SiSb4 [P2/c, no. 13] by r2SCAN+rVV10 → density 5.94 g/cm³, decomposition energy (negative if stable) 45 meV per atom, cohesion energy 3.16 eV atom⁻¹, density of states at the Fermi level 0.10 per eV per atom
Tl3OsBr2Cl6 [C2/m] by r2SCAN+rVV10 shifted to the HSE06 gap → calculated onset–gap separation (E_onset − E_gap) 0.14 eV, direct optical absorption onset E_onset at 10 μm⁻¹ 0.91 eV, α_dir(589 nm) 6.6 per μm, limiting efficiency of a 0.5-micrometre-thick solar cell based on the direct absorption spectrum 20.7 %
amorphous Si0.95Ti0.05O1.56N0.3 by HSE06 (remark: a learned potential made the glass) → calculated Eg including tail states 3.955 eV
Nb4N5 [I4/m], neutral Nb vacancy, Nb-rich by r2SCAN → energy of formation 3.1 eV
Mg3WN4 [Pmn21, no. 31] by r2SCAN → average static dielectric constant 8.7, average polar optical phonon energy ħω_po 85 meV, mean phonon energy 53 meV
TaVSi2As2 [P4mm] by PBEsol → elastic stiffness c33 340.5 GPa, elastic stiffness c44 94.10 GPa, orientationally averaged unscreened plasma frequency 2.061 eV, unscreened plasma energy in the basal plane 1.941 eV, Drude plasma frequency for light polarized along c 2.283 eV, ⟨ρλ⟩ (orientational average) 42.44 10⁻¹⁶ Ω m²
CsAgC2 [P42/mmc] by r2SCAN → harmonic mean of the directional hole effective masses 1.195 mₑ, median of the optical transition energies 6.909 eV
Na4WO5 [I4, no. 79] by PBEsol (remark: without LO-TO splitting) → highest Γ-point phonon frequency 805 cm-1
Pd8SiBi2 [C2/m] by r2SCAN → density of states at the Fermi level with spin-orbit coupling 0.38 per eV per atom
amorphous Si80Na15Zn5 oxide by r2SCAN (remark: a learned potential made the glass) → static k value 5.031
EuThF6 [Cmme, no. 67] by r2SCAN shifted to the HSE06 gap → long-wavelength refractive index 1.55, clamped-ion dielectric permittivity ε(∞) 2.41, refractive index at 589 nm 1.58, long-wavelength refractive-index anisotropy 0.016, birefringence at 589 nm 0.021, Abbe number 28
Sr2BN2F(210) surface [Pnma, no. 62] by r2SCAN → surface formation energy 0.8 J/m2
Pb2Cu(OH)4Cl2 [P4mm, no. 99] by r2SCAN+rVV10 → centroid of the Pb-projected phonon DOS 76 cm-1, centroid of the Cu-projected phonon DOS 201 cm-1, centroid of the O-projected phonon DOS 399 cm-1, centroid of the H-projected phonon DOS 1622 cm-1, centroid of the Cl-projected phonon DOS 127 cm-1
LiSr2CoN2 [P42/mnm, no. 136] by r2SCAN → Sr quadrupolar coupling constant CQ (absolute value) 57.0 MHz, highest nuclear quadrupole resonance frequency of strontium 9.49 MHz, electric field gradient (EFG) Vzz at cobalt nuclei 0.88 ×10²¹ V/m², asymmetry parameter of the electric field gradient at Co 0.99, Co quadrupolar coupling constant CQ (absolute value) 8.94 MHz, highest nuclear quadrupole resonance frequency of cobalt 1.71 MHz
SrCaMgPSb [Cmc21, no. 36] by PET-OMAD-S (machine-learned potential) → minimum optical phonon frequency ω_min at the Γ point (imaginary modes negative) 57.75 cm-1, orientation-averaged phonon thermal conductivity at room temperature 1.452 W/m·K, direction-averaged lattice contribution to the thermal conductivity at room temperature with every element isotopically pure 1.465 W/m·K
Al2CO [I-42d, no. 122] by r2SCAN → vib. free energy (50 K) 88 meV per atom, vib. free energy (100 K) 88 meV per atom, vib. free energy (200 K) 84 meV per atom, vib. free energy (298 K) 74 meV per atom, vib. free energy (600 K) 13 meV per atom, vib. free energy (1000 K) -122 meV per atom
MgMnPt4Al2 [R-3m, no. 166] by r2SCAN → density of states at the Fermi level with spin-orbit coupling 0.41 per eV per atom, E_coh with spin-orbit coupling 4.97 eV atom⁻¹
Sr5GeSb2 [Pnma, no. 62] by r2SCAN+rVV10 → electric field gradient (EFG) Vzz at germanium nuclei 7.81 ×10²¹ V/m², asymmetry parameter of the electric field gradient at Ge 0.79, Ge quadrupolar coupling constant CQ (absolute value) 37.0 MHz, highest nuclear quadrupole resonance frequency of germanium 5.84 MHz, electric field gradient (EFG) Vzz at antimony nuclei 4.68 ×10²¹ V/m², asymmetry parameter of the electric field gradient at Sb 0.94
Tl2SrCaBr6 [R3, no. 146] by r2SCAN+rVV10 shifted to the HSE06 gap → long-wavelength refractive index 1.88, clamped-ion dielectric permittivity ε(∞) 3.52, refractive index at 589 nm 1.93, long-wavelength refractive-index anisotropy 0.036, birefringence at 589 nm 0.040, Abbe number 24
SrMg2As2 [I4/mmm, no. 139] by r2SCAN → harmonic mean of the directional hole effective masses 0.435 mₑ
InTe [C2/m, no. 12] by r2SCAN+rVV10 → conduction-band effective mass 0.17 mₑ; vs measured: InTe (tetragonal, I4/mcm): electron mass = 0.09 m_e
InSn3 [P21/m, no. 11], 119Sn Mössbauer spectrum by r2SCAN → mean isomer shift δ with respect to CaSnO3 or SnO2 2.72 mm/s
Co5Ir [C2/m] by PBEsol+SOC → electronic DOS in a window of about ±0.2 eV centered on the Fermi energy 1.337 states/eV per atom, maximum site-projected spin moment 1.621 μB, magnitude of the largest atomic orbital magnetic moment 0.087 μB
Mn5Cr(PO4)6 [P1, no. 1] by HSE06 → largest magnitude of the magnetisation integrated over one Mn-centred atomic sphere 4.31 μB, largest magnitude of the magnetisation integrated over one Cr-centred atomic sphere 2.41 μB
Ni2In-type CaF2 [P63/mmc] by r2SCAN (remark: has imaginary modes) → clamped-ion dielectric permittivity ε(∞) 2.41, real part of the refractive index 1.55, double refraction 0.059, sub-bandgap reflectance 0.047, electronic contribution to the polarizability 2.75 Å³ per formula unit, max. polar LO freq. 542 cm-1; vs measured: CaF2 (Fm-3m): size of the birefringence = 0.0025 (evaporated film, from columnar microstructure, optic axis normal to film), zone-centre LO phonon = 479 cm⁻¹; CaF2 (fluorite, Fm-3m): electronic permittivity = 2.05 (300 K, FT-IR reflectivity and transmittance with Lorentz fit), refractive index = 1.43 (at 1000 nm)
BaAg3Ga2 [C2/m, no. 12] by r2SCAN → CIELAB lightness L* 85, a* value 1, CIE 1976 b* coordinate 12, CIELAB chroma 12
Al0.5Ga0.5N/Al0.0625Ga0.9375N on GaN(10−10) by HSE06+SOC (remark: this method failed a lab check: barrier for holes) → VBO (Al0.5Ga0.5N relative to Al0.0625Ga0.9375N) -0.216 eV
PtPdGeSi [P4mm, no. 99] by rSCAN → electronic DOS in a window of about ±0.2 eV centered on the Fermi energy 0.172 states/eV per atom, average Fermi velocity 8.478 10⁵ m/s
Cm5Nb2O12 [C2/m] by HSE06 → calculated minimum direct band gap 1.81 eV
Ag2InGaSe2Te2 [C2, no. 5], under biaxial strain of +2% in the (001) plane by r2SCAN → minimum optical phonon frequency ω_min at the Γ point (imaginary modes negative) 23.39 cm-1
B-Ta2O5, P interstitial (P_i) by HSE06 (remark: further charges may be stable) → (3+/5+) level relative to the valence band maximum 3.02 eV, (3+/5+) level's depth below the conduction band minimum 1.68 eV, (-/3+) level relative to the valence band maximum 4.05 eV, (-/3+) level's depth below the conduction band minimum 0.65 eV
VNi9Zn2 [P4/mmm] by r2SCAN → saturation magnetization 0.22 T, DOS spin polarization at EF -69 %